Computed values

r2SCAN meta-GGA run on CrNi3Se2S2 (Cmm2) finished: volume = 18 Å³/atom
r2SCAN with HSE06 band edges run on tetragonal tantalum cobalt arsenide Ta4Co5As5 (I-4), substitutional nitrogen impurity at the arsenic site, site 8g at 0.09 0.21 0.75 finished: unpaired electrons (charge +3) = 3, unpaired electrons (charge +2) = 2, unpaired electrons (charge +1) = 1, unpaired electrons (charge 0) = 0.00, unpaired electrons (charge -2) = 0.00
r2SCAN meta-GGA run on hexagonal cesium bromide (P6_3/mmc) finished: volume = 49 Å³/atom
r2SCAN meta-GGA run on orthorhombic intermetallic V4Mn3Ni (Pmmm) finished: site moments (Ni) = 0.37 μB
r2SCAN meta-GGA run on orthorhombic niobium boride Nb2B3 (Cmcm), (110) slab, Nb termination above Nb and B finished: work function = 4.1 eV
r2SCAN with HSE06 band edges run on monoclinic B2Cu2S3Se (C2), substitutional beryllium impurity at the boron site finished: transition level above valence band (0/-1) = 0.09 eV, transition level below conduction band (0/-1) = 2.48 eV
r2SCAN meta-GGA run on monoclinic barium copper uranium sulfide Ba2Cu2US5 (C2/m) finished: other spins edge below the valence band top = 0.53 eV, other spins edge above the conduction band bottom = 0.33 eV
HSE06 hybrid DFT run on orthorhombic lead copper oxide PbCu2O3 (Cmme) finished: calculated least direct gap = 2.68 eV
r2SCAN with HSE06 band edges run on orthorhombic strontium magnesium silicide SrMgSi (Pnma), substitutional nitrogen impurity at the silicon site, in the growth that favours it most finished: formation energy with Fermi level at valence band top (charge +1) = 1.66 eV, formation energy with Fermi level at valence band top (charge 0) = 1.91 eV, formation energy with Fermi level at valence band top (charge -1) = 2.56 eV
r2SCAN meta-GGA run on orthorhombic barium calcium silicide BaCaSi (Pnma) finished: bulk modulus = 33 GPa
DFT-LDA run on rhombohedral K3Na3Nb8O35P5 (R32), substitutional fluorine impurity at the oxygen site (site 6 of 7), 1 in 35 finished: density of states within about 0.4 eV of the Fermi level = 0.170 states/eV per atom
MACE-MPA-0 (machine-learned potential) run on orthorhombic intermetallic Au3Ga2Al (Pmmn), (001) slab, 10.5 Å film finished: surface energy = 0.6 J/m2
r2SCAN meta-GGA run on La2PtAuAl6 (P4mm) finished: phonon energy below which half of the resistivity at 77 K lies = 12 meV
GLLB-SC run on monoclinic Bi2I2STe (Pm), freestanding sheet, 3 layers finished: calculated smallest direct gap = 2.024 eV
r2SCAN+rVV10 run on C4H16Fe3N4Se4 (C2/c) finished: volume = 11 Å³/atom; vs experimental value: volume 10.92 Å³/atom (90 K, diffraction)
r2SCAN+U run on CaCrP2O7 (P-1), (001) surface, ending in CaO over O, from the bulk band edges finished: surface electron affinity = 2.9 eV